Simulation summary

Calculations on Rb2TiSi3O9 (space group P63/m) (at 300 K) with DFT (r2SCAN) yield a lattice thermal conductivity within one 100 nm grain (a) of 1.9 W/(m K), a lattice thermal conductivity within one 100 nm grain (b) of 1.9 W/(m K) and a lattice thermal conductivity within one 100 nm grain (c) of 2.8 W/(m K).
Calculations on Al-site Sb (SbAl) in AlN (aluminum nitride) (in the growth that favours it most) with r2SCAN with HSE06 band edges yield a formation energy with Fermi level at valence band top (charge +2) of -1.29 eV, a formation energy with Fermi level at valence band top (charge +1) of 1.91 eV, a formation energy with Fermi level at valence band top (charge 0) of 5.26 eV, a formation energy with Fermi level at valence band top (charge -1) of 10.09 eV, a formation energy with Fermi level at valence band top (charge -2) of 15.09 eV and a formation energy with Fermi level at valence band top (charge -3) of 20.84 eV.
Calculations on CuI2 (copper iodide) (space group C2/m, #12) with DFT (LDA) yield a density of states within about 0.2 eV of the Fermi level of 0.575 states/eV per atom and a mean Fermi velocity of 4.478 10⁵ m/s.
Calculations on a (010)-oriented surface of Sc2InN3 (scandium indium nitride) (space group Pmmn, #59) (4.5 Å film) with r2SCAN+SOC yield a surface electron affinity of 2.3 eV.
With hybrid DFT (HSE06), we obtain for Ti-site Al paired with Ti-site Nb (AlTi–NbTi) in anatase (TiO2) a transition level above valence band (+1/0) of 0.70 eV and a transition level below conduction band (+1/0) of 2.95 eV.
With HSE06 with spin–orbit coupling, we obtain for free carriers (electrons) in MgSb2Se4 (space group C2/m, #12) a Seebeck coefficient at 600 K (doping 1e+18 per cm³) of -451 μV/K, a Seebeck coefficient at 600 K (doping 1e+19 per cm³) of -260 μV/K and a Seebeck coefficient at 600 K (doping 1e+20 per cm³) of -118 μV/K.
With DFT (r2SCAN), we obtain for Cu2C3S3 (space group P-1, #2) a highest phonon frequency of 1500 cm-1, a mean phonon frequency of 461 cm-1, a Debye temperature of the mean phonon frequency of 884 K, a widest phonon gap of 219 cm-1, a zero point energy of 85.7 meV/atom and an isochoric specific heat at 298 K of 0.534 J/(g K).
With r2SCAN+U, we obtain for Zn2CoO4 (space group P4122) a rms displacement at 298 K (Zn, c) of 0.077 Å, a rms displacement at 298 K (Zn, perpendicular to c) of 0.075 Å, a rms displacement at 298 K (Co, c) of 0.054 Å, a rms displacement at 298 K (Co, perpendicular to c) of 0.056 Å, a rms displacement at 298 K (O, c) of 0.073 Å and a rms displacement at 298 K (O, perpendicular to c) of 0.071 Å.
Calculations on O-site C (CO) in B-type Dy2O3 (site 2a at 0 0 0, in the growth that favours it most) with r2SCAN with HSE06 band edges yield a formation energy with Fermi level at valence band top (charge +4) of -6.48 eV, a formation energy with Fermi level at valence band top (charge +3) of -4.28 eV, a formation energy with Fermi level at valence band top (charge +1) of 1.20 eV, a formation energy with Fermi level at valence band top (charge 0) of 3.02 eV, a formation energy with Fermi level at valence band top (charge -1) of 5.92 eV and a formation energy with Fermi level at valence band top (charge -2) of 9.52 eV.
With hybrid DFT (HSE06), we obtain for high-temperature La2WO6 a volume of 15 Å³/atom. In experiments on it, the volume is 15.04 Å³/atom (298 K, diffraction).
With DFT (r2SCAN), we obtain for Nb4C3 (niobium carbide) (space group R3m, #160) an energy of formation of -0.6 eV/atom.
With DFT (r2SCAN), we obtain for BaMn2As2 (barium manganese arsenide) (space group I4/mmm, #139) a bulk modulus of 50 GPa.
Calculations on LaMgBi2 intermetallic (space group P4/nmm, #129) with r2SCAN+rVV10 yield a nearest neighbours (Mg–Bi) of 3.02 Å, a nearest neighbours (Bi–Bi) of 3.25 Å and a nearest neighbours (La–Bi) of 3.39 Å.
Calculations on BaMgF4 (space group Cmc21) with DFT (r2SCAN) yield a mean Bader charge (Ba) of 1.74 e, a mean Bader charge (Mg) of 1.79 e and a mean Bader charge (F) of -0.88 e.
Calculations on beryllonite (NaBePO4) (space group P21/c) with r2SCAN+D4 yield an energy of formation of -2.7 eV/atom.
Calculations on Y3HfAl8 (space group P3m1) with DFT (r2SCAN) yield a reflectance (450 nm) of 56 %, a reflectance (550 nm) of 58 %, a reflectance (633 nm) of 57 % and a reflectance (650 nm) of 56 %.
Calculations on ordered MgS0.2Se0.2Te0.6 (space group R3m, #160) (+1.6% uniaxial strain along [0001]) with DFT-PBEsol yield a lowest optical phonon at the zone centre (negative if imaginary) of 25.99 cm⁻¹, a mean electronic relative permittivity of 5.285, a long-wavelength refractive index (mean over directions) of 2.299 and a birefringence (extraordinary less ordinary index) of -0.005.
Calculations on orthorhombic Rb2ZnCl4 (001)/hexagonal MgTe (10-10) with r2SCAN+rVV10 yield a work of separation of 0.326 J/m², a shortest distance across of 2.43 Å and an interface dipole of -1.52 eV.
Calculations on CdRuTeO6 (space group P-31c, #163) with DFT (r2SCAN) yield an electrons per atom (filled shells, Te 5p) of 1.2, a band centre from the valence band top (filled shells, Te 5p) of -6.95 eV, an electrons per atom (filled shells, O 2p) of 5.0 and a band centre from the valence band top (filled shells, O 2p) of -4.29 eV.
Calculations on La2MnTiS6 (lanthanum manganese titanium sulfide) (space group P21/c, #14) with hybrid DFT (HSE06) yield an electronic permittivity of 8.46, a refractive index of 2.91, a birefringence of 0.107, a reflectance below the gap of 0.238 and an electronic polarisability of 36.7 Å³ per formula unit.
Calculations on BaCmAgPo3 (space group Cmcm) with r2SCAN+rVV10 yield a sizes of spin moments (with spin-orbit coupling, Cm) of 6.70 μB.
Calculations on Ce2PuSb2N2 (space group C2/m, #12) with DFT (r2SCAN) yield a field gradient Vzz (Sb) of 24.9 ×10²¹ V/m², a field gradient's asymmetry (Sb) of 0.07, a quadrupole coupling size (Sb) of 327 MHz, a highest NQR line (Sb) of 98.1 MHz, a field gradient Vzz (N) of -0.46 ×10²¹ V/m² and a field gradient's asymmetry (N) of 0.65.
Calculations on NaTl2F3 (sodium thallium fluoride) (space group Immm, #71) with hybrid DFT (HSE06) yield a calculated least direct gap of 2.53 eV, a calculated band gap with spin-orbit coupling of 2.35 eV and a calculated least direct gap with spin-orbit coupling of 2.35 eV.
With DFT (r2SCAN), we obtain for Y3SiS2 (space group Immm, #71) a colour CIELAB (L*) of 62, a colour CIELAB (a*) of 1, a colour CIELAB (b*) of 1 and a colour CIELAB (C*) of 1.